Computed values

In1 S1 (space group Pnnm), mobile holes (h⁺) by r2SCAN + SOC -> highest power factor over relaxation time (300 K) 7.0 ×10¹⁰ W/(m K² s), highest power factor over relaxation time (600 K) 19 ×10¹⁰ W/(m K² s), highest power factor over relaxation time (900 K) 34 ×10¹⁰ W/(m K² s)
huanghoite (BaCe(CO3)2F) by r2SCAN+U -> volume 13 Å³/atom; vs experiment: volume 12.98 Å³/atom (diffraction)
Al1 Mn4 Ti3 (space group Im-3m) by DFT-PBEsol -> density 6.36 g/cm³, energy above competing phases 60 meV/atom, states at Fermi level 0.71 per eV per atom
Al4 Ca1 Fe1 (space group Pmma) by DFT (r2SCAN) -> Neel temperature 244 K, mean field temperature 316 K, Curie Weiss temperature 223 K, magnon bandwidth 168 meV, fastest magnon speed 34 km/s
CaMgGeO4 olivine by DFT (r2SCAN) -> hole mass (along b) 3.2 m_e, hole mass (along a) 4.3 m_e, hole mass (along c) 7.3 m_e
Ga1 Mo1 O6 Pa1 (space group P42nm) by DFT (r2SCAN) -> formation energy -2.6 eV/atom
Ni2 O7 Y2 (space group Fd-3m) by r2SCAN+U -> strongest infrared line 564 cm-1, strongest infrared line's intensity 4639 km/mol, total infrared intensity 8433 km/mol, highest polar longitudinal frequency 637 cm-1
MnSn4Te5 (space group I4), (100) surface, ending in Sn over Te and, on the other side, ending in SnTe over MnTe by r2SCAN+rVV10 -> mean surface energy 0.39 J/m², mean tensile surface stress averaged over directions -0.2 N/m
Mg6 N1 Si2 (space group Fm-3m) by DFT (r2SCAN) -> phonon-limited resistivity at 300 K 45 μΩ cm
Ge3 Mn10 Si3 (space group P-62m) by DFT (r2SCAN) -> states at the Fermi level 0.37 per eV per atom
Hf2 O12 P3 Rb1 (space group R-3c) by DFT (r2SCAN) -> rms displacement at 298 K (O, c) 0.106 Å, rms displacement at 298 K (O, perpendicular to c) 0.113 Å
Co2 Ti3 Zr1 (space group Cmcm) by DFT (r2SCAN) -> electrons per atom (filled shells, Zr 4d) 3.2, band centre from the Fermi level (filled shells, Zr 4d) -1.80 eV, electrons per atom (filled shells, Ti 3d) 2.9, band centre from the Fermi level (filled shells, Ti 3d) -1.68 eV, electrons per atom (filled shells, Co 3d) 7.9, band centre from the Fermi level (filled shells, Co 3d) -2.12 eV
chalcopyrite AgAlS2, point defect W_Al, site fraction 1/10 by DFT (LDA) -> net spin moment of the cell 1.065 μB, largest spin moment on one atom 0.692 μB
Ge1 Mg2 Rh3 (space group Cmmm) by DFT (r2SCAN) -> mean Bader charge (Mg) 1.60 e, mean Bader charge (Rh) -1.18 e, mean Bader charge (Ge) 0.34 e
glassy Si-Ca-O-N (cation ratio Si:Ca = 60:40, N/(N+O) = 0.41) by DFT (r2SCAN) (remark: a learned potential made the glass) -> static dielectric constant 10.298
Mo1 O8 Sn1 Y2 (space group I-4) by hybrid DFT (HSE06) -> lowest optical phonon at the zone centre (negative if imaginary) 111.4 cm⁻¹
Ag1 Cu1 F6 Zn1 (space group P-31c) by r2SCAN and HSE06 -> strongest infrared line 360 cm-1, strongest infrared line's intensity 1156 km/mol, total infrared intensity 2486 km/mol, highest polar longitudinal frequency 486 cm-1
YCrB4 (space group Pbam) by DFT (r2SCAN) -> mean Bader basin volume (Y) 12.5 Å³, mean Bader basin volume (Cr) 9.6 Å³, mean Bader basin volume (B) 9.2 Å³
Mg8Ni (space group I4/mmm) by DFT (r2SCAN) -> width of hyperbolic range 0.00 eV, mean interband ε2 from 800 to 2500 nm 54
Ta2 V3 W1 (space group R-3m), (11-20) biaxial strain, ε∥ = +2%, ε⊥ = 0 by DFT (r2SCAN) -> calculated band gap 0.0 eV
Au1 In1 Pd2 Sc4 (space group R-3m), point defect Ni_Pd, site fraction 1/8 by DFT (r2SCAN) -> lattice constant a 4.765 Å, lattice constant c 23.50 Å, mean distance from the doped site to its 14 nearest neighbours 3.108 Å, change in volume per atom -0.668 %
glassy LaHfO (atomic ratio La:Hf:O = 18.2:18.2:63.6), point defect Nb_Hf, site average, Fermi energy at the valence-band edge, relative to body-centred cubic niobium and hexagonal close-packed hafnium by DFT (r2SCAN) (remark: the same calculation in HSE06 failed its lab check; a learned potential made the glass) -> formation energy (charge +1) -0.02 eV, formation energy (charge 0) 3.19 eV, formation energy (charge -1) 6.90 eV
RaGdB12 (space group P4/mmm) by DFT (r2SCAN) -> mean Bader basin volume (Ra) 23.4 Å³, mean Bader basin volume (Gd) 17.3 Å³, mean Bader basin volume (B) 9.0 Å³
Ta4GeB3 (space group P63/mmc) by DFT (r2SCAN) -> unscreened plasma energy of free electrons 4.17 eV, least unscreened plasma energy over polarisations 3.81 eV, lowest plasmon 21.17 eV, sunlight absorbed by an opaque piece 46 %, daylight through a 10 nm film 25 %, width of hyperbolic range 0.00 eV
glassy AlMgO (atomic ratio Al:Mg:O = 28.6:14.3:57.1), point defect Ti_Mg by hybrid DFT (HSE06) (remark: this method failed its lab check; a learned potential made the glass) -> standard deviation over sites of the transition level above valence band (+2/+1) 0.23 eV, standard deviation over sites of the transition level above valence band (+1/0) 0.21 eV
Cu3 Ni1 (space group Imm2) by DFT (r2SCAN) -> formation energy 0.0 eV/atom
Ba2LaNbO6 (space group C2/m), +3% uniaxial strain along [010], other dimensions held by HSE06+BSE (remark: doubtful) -> binding energy of the lowest direct exciton 0.632 eV, refractive index at 589 nm with excitons 2.232
Y4TiSi2O9F6 (space group Cmcm) by DFT (r2SCAN) -> electron density of states mass 9.1 m_e, effective density of conduction states at 300 K 6.9e+20 per cm³, distance to the next conduction band 0.13 eV, hole mass 10 m_e, hole density of states mass 6.3 m_e, effective density of valence states at 300 K 3.9e+20 per cm³
Fe2 O6 Te1 (space group P42/mnm), at a temperature of 300 K by r2SCAN+U -> frequency below which heat is carried in 100 nm grains (50%) 118 cm-1, frequency below which heat is carried in 100 nm grains (90%) 269 cm-1
Li2 Pb1 Ra1 Se4 (space group I-42m) by DFT-PBEsol -> bulk modulus 33 GPa
GaCrV2O6 (space group R3) by r2SCAN+U -> rms displacement at 298 K (Ga, c) 0.067 Å, rms displacement at 298 K (Ga, perpendicular to c) 0.062 Å, rms displacement at 298 K (Cr, c) 0.059 Å, rms displacement at 298 K (Cr, perpendicular to c) 0.056 Å, rms displacement at 298 K (V, c) 0.061 Å, rms displacement at 298 K (V, perpendicular to c) 0.058 Å
K1 Mo3 O14 P2 (space group P21/m) by r2SCAN+U -> nearest neighbours (P–O) 1.52 Å, nearest neighbours (Mo–O) 1.67 Å, nearest neighbours (K–O) 2.71 Å